DFT results

When orthorhombic TiGeSi in Fdd2 is calculated with PET-OMAD-S (machine-learned potential), the volume per atom is 15 Å3/atom.
We ran PET-OMAD-S (machine-learned potential) on monoclinic Au₈AgSi₂ in C2/m and found that its volume per atom is 17 Å3/atom.
As measured, Cs6OCl4 (R-3c) has a volume of 38.18 Å³/atom (diffraction). When rhombohedral Cs₆OCl₄ in R3̄c is calculated with r2SCAN+rVV10, the volume per atom is 37 Å3/atom.
We ran r2SCAN on cubic PdIn in Pm3̄m (ε_[110] = -0.8%, uniaxial) and found that its volume per atom is 17 Å3/atom.
We ran r2SCAN on ReIrB2 in Imm2 and found that its volume per atom is 11 Å3/atom.
We ran r2SCAN on tetragonal Sr₂LaPd in P4/nmm and found that its volume per atom is 42 Å3/atom.
When Mg2PdIn8 in P4/mmm is calculated with r2SCAN, the volume per atom is 23 Å3/atom.
When orthorhombic Ba₃SiAs₄ in Pnma is calculated with r2SCAN+rVV10, the volume per atom is 30 Å3/atom.
When triclinic YSc₂GaN₄ in P1 (Cm ordered phase, 54% dissimilar pairs) is calculated with PBEsol (remark: doubtful: it relaxed to a cell whose proportions differ from the given one's by over 8%), the volume per atom is 12 Å3/atom.
In experiments on C3H10N2O3 (P21/c), the volume is 7.91 Å³/atom (293 K, diffraction). We ran r2SCAN+rVV10 on monoclinic C₃H₁₀N₂O₃ in P2₁/c and found that its volume per atom is 7 Å3/atom.
When rhombohedral Rb₂MgMnCl₆ in R3̄m is calculated with r2SCAN+U+rVV10, the volume per atom is 26 Å3/atom.
When Ta3MoMn2 in P4/mmm is calculated with r2SCAN, the volume per atom is 15 Å3/atom.
Experiment gives NaMoTl2F6 (Fm-3m) a volume of 16.17 Å³/atom (diffraction). We ran r2SCAN+rVV10 on cubic NaMoTl₂F₆ in Fm3̄m and found that its volume per atom is 16 Å3/atom.
When tetragonal Ti₃Au₂In in P4/mmm is calculated with HSE06, the volume per atom is 18 Å3/atom.
We ran r2SCAN on cubic Cr₄PtGa₁₇ in F4̄3m and found that its volume per atom is 16 Å3/atom.
In experiments on CeAl2 (Fd-3m), the volume is 21.74 Å³/atom (diffraction). We ran r2SCAN on cubic Laves phase cerium dialuminide and found that its volume per atom is 21 Å3/atom.
When orthorhombic TlAg₃Mg₈Ga₄Se₁₆ in Imm2 is calculated with HSEsol, the volume per atom is 26 Å3/atom.
We ran PBEsol on orthorhombic CdBe₂S₂Se in Imm2 (ε_[100] = -0.8%, uniaxial) and found that its volume per atom is 18 Å3/atom.
In experiments on LiPd2Pb (Fm-3m), the volume is 16.26 Å³/atom (diffraction). When cubic LiPd₂Pb in Fm3̄m is calculated with r2SCAN, the volume per atom is 17 Å3/atom.
When Ni3AsS in Pmc21 is calculated with r2SCAN, the volume per atom is 14 Å3/atom.
We ran r2SCANh on rhombohedral Sr₃Ta₂O₈ in R3̄m and found that its volume per atom is 16 Å3/atom.
When trigonal MgScTi in P3m1 is calculated with PBEsol, the volume per atom is 21 Å3/atom.
We ran AM05 on Ti4RuIrSi4 in C2/m and found that its volume per atom is 14 Å3/atom.
We ran r2SCAN+rVV10 on tetragonal La₇Bi₂SbN₂ in I4/mmm and found that its volume per atom is 28 Å3/atom.
We ran PET-MAD-S 1.6 (machine-learned potential) on monoclinic NiPd₇B₄ in Cm and found that its volume per atom is 12 Å3/atom.
When orthorhombic Rb₃AcO₃ in Imma is calculated with r2SCAN+rVV10, the volume per atom is 25 Å3/atom.
We ran r2SCAN on rhombohedral NiPt₃As₈ in R3̄ and found that its volume per atom is 18 Å3/atom.
We ran r2SCAN on tetragonal tungsten monoboride in I4₁/amd and found that its volume per atom is 15 Å3/atom.
When trigonal BaLaZn₂Si₂ in P3̄m1 (under biaxial strain of +2% in the (0001) plane) is calculated with r2SCAN+D3(BJ)-ATM+SOC, the volume per atom is 25 Å3/atom.
We ran r2SCAN on cubic Pd₆Al₂B in Fm3̄m and found that its volume per atom is 14 Å3/atom.
We ran r2SCAN on monoclinic Zr₄Ta₂Ge₃C₃ in C2/c and found that its volume per atom is 16 Å3/atom.
We ran r2SCAN on CaScAl4 in Pmma and found that its volume per atom is 19 Å3/atom.